Computed values

Crystal  Symmetry  Case  Theory  Remark  Result  measured
Ti3Nb3Ge4  Amm2  neutral Ge vacancy (site 1 of 3), 40-atom cell  r2SCAN  -  density of states within about 0.4 eV of the Fermi level 0.492 states/eV per atom  -
YPdAl5  P4/mmm  -  r2SCAN  -  formation energy -0.6 eV per atom  -
TbAlH6  R-3  -  HSE06  4f levels left out  theoretical least direct gap 3.93 eV  -
Rb2MgNiH6  P-3m1  -  r2SCAN  -  nearest neighbours (Ni–H) 1.72 Å; nearest neighbours (Mg–H) 1.97 Å; nearest neighbours (Rb–H) 2.93 Å  -
Hf3AsN  Cmcm  -  r2SCAN  -  unscreened plasma energy of free electrons 3.22 eV; least unscreened plasma energy over polarisations 2.38 eV; lowest plasmon 20.55 eV; plasmonic quality −ε1/ε2 at 633 nm 0.05; sunlight absorbed by an opaque piece 44 %; daylight through a 10 nm film 25 %  -
SiPN3  P21  -  r2SCAN  -  elastic constant (C11) 257 GPa; elastic constant (C12) 30.2 GPa; elastic constant (C13) 77.1 GPa; elastic constant (C22) 371 GPa; elastic constant (C23) 52.6 GPa; elastic constant (C33) 406 GPa  -
CuGeF6  P-1  (001) biaxial strain, ε = -1%  sX-LDA  -  largest spin moment on one atom 0.915 μB  -
Ge3C  P6_3mc  -  HSE06  -  elastic Debye temperature 447.9 K  -
MgPd on c-BN(001)  -  -  r2SCAN with HSE06 band edges  this method failed its lab check  electron barrier 3.18 eV; hole barrier 2.61 eV  -
NbSn2  Fddd  -  PBEsol with the coupling to phonons  -  Sommerfeld coefficient γ 6.32 mJ/(mol K²)  -
rhombohedral LaAlO3  R-3c  interstitial La  HSE06  -  zero phonon line (hole capture at charge +2) 4.01 eV; relaxation energy (hole capture at charge +2) 0.35 eV; mean phonon energy (hole capture at charge +2) 76 meV; lower bound on the Huang Rhys factor (hole capture at charge +2) 4.6; classical barrier to nonradiative capture (hole capture at charge +2) 9.42 eV; emission peak if radiative (hole capture at charge +2) 3.65 eV  -
C32H16CuF12N8Sb2  P-1  -  r2SCAN+rVV10  -  net magnetic moment 0.0 μB per atom  -
LuZrGe  P4/nmm  -  LDA  -  volume 21 Å³ per atom  -
VO2  I4/m  -  r2SCAN+U  -  mean on site force constant (V) 359 N/m; mean on site force constant (O) 227 N/m  -
alpha-CaF2  -  -  SevenNet-l3i5 (machine-learned potential)  -  volume 14 Å³ per atom  volume = 13.59 Å³/atom (diffraction)
Na3HoI6  C2  -  HSE06  4f levels left out  theoretical band gap 4.3 eV  -
Ag5IF4  C2/m  -  r2SCAN  -  energy above hull 10 meV/atom; cohesive energy 2.90 eV/atom; density 7.45 g/cm³; formation energy with spin-orbit coupling -0.980 eV/atom  -
C0.58H0.42 glass (density 1.477 g/cm³)  -  -  r2SCAN+rVV10  a learned potential made the glass  Cahill-Pohl minimum thermal conductivity at 300 K 1.5 W/(m K); Cahill-Pohl minimum thermal conductivity at high temperature 2.0 W/(m K); longitudinal speed of sound 6.82 km/s; transverse speed of sound 3.89 km/s  -
TlPu(CO3)2  C2/c  -  r2SCAN+U  -  mean Bader basin volume (Tl) 29.1 Å³; mean Bader basin volume (Pu) 18.1 Å³; mean Bader basin volume (C) 3.1 Å³; mean Bader basin volume (O) 15.2 Å³  -
TiO2-TeO2 glass (molar ratio 42:58)  -  -  r2SCAN+rVV10  a learned potential made the glass  mean Born charge (O) -2.39 e; mean Born charge (Te) 4.41 e; mean Born charge (Ti) 5.27 e  -
YNbC2  R-3m  -  r2SCAN  -  bulk modulus 211 GPa  -
orthorhombic BaCl2(100)/cubic AlAs(110)  -  -  r2SCAN+rVV10  -  work of separation 0.616 J/m²; shortest distance across 2.30 Å; interface dipole -1.32 eV  -
C9H7AgN2  P21  O on N's site, site 2a at 0.02 0.51 0.29  HSE06  -  transition level above valence band (+1/0) 2.23 eV; transition level below conduction band (+1/0) 1.54 eV; transition level above valence band (0/-1) 3.57 eV; transition level below conduction band (0/-1) 0.20 eV  -
TaNi2  I4/mmm  -  r2SCAN  has imaginary modes  most imaginary phonon frequency -10 cm-1; highest phonon frequency 270 cm-1  -
Pd2InSn  Pmmn  -  r2SCAN  -  interband ε2 (3 eV) 10; interband ε2 (5 eV) 5.6  -
Li4Fe3AlO8  R-3m  -  r2SCAN+U  -  theoretical band gap 2.0 eV  -
HfVI6  P-31m  -  r2SCAN+U+rVV10  -  shear modulus 8.0 GPa; Young's modulus 19.9 GPa; Poisson ratio 0.24; density 5.46 g/cm³; hydrostatic bulk modulus 12.1 GPa; universal anisotropy index 1.6  -
BaAgW2O8  P-1  -  r2SCAN  -  energy above hull 40 meV/atom; cohesive energy 5.83 eV/atom; density 6.71 g/cm³; formation energy with spin-orbit coupling -2.191 eV/atom  -
Sc8RuGa2  C2/m  -  r2SCAN  -  site moments (Ru) -0.04 μB; site moments (Ga) -0.07 μB  -
Ba2Ca2P2S  I4/mmm  -  r2SCAN + SOC  The undoped crystal's own electrons and holes change the coefficient by 10 μV/K or more up to 10¹⁹ per cm³ at 900 K, and the second set's often at heavier doping and lower temperature too. Those values hang on the gap, and on giving electrons and holes the same relaxation time. r2SCAN usually makes a gap too narrow. HSE06 gives these bands a gap of 1.13 eV  undoped Seebeck coefficient (600 K) -270 μV/K; undoped Seebeck coefficient (900 K) -226 μV/K  -
BiSb3S4Te2  Cm  -  rVV10  -  mean electron effective mass 0.74 electron masses  -
TiTaCr2C4  R-3m  -  PET-OMat-S (machine-learned potential)  -  shear modulus (Hill average) 144.5 GPa; Young's modulus (Hill average) 362.0 GPa; elastic constant C11 428.0 GPa; elastic constant C12 147.2 GPa; elastic constant C13 158.8 GPa; elastic constant C33 408.3 GPa  -